{"compound": "rock-salt HfN", "space_group": "Fm-3m", "method": "WC", "V/N [Å^3/atom]": 11.5, "experimental value": "volume = 11.53 Å³/atom (diffraction)"}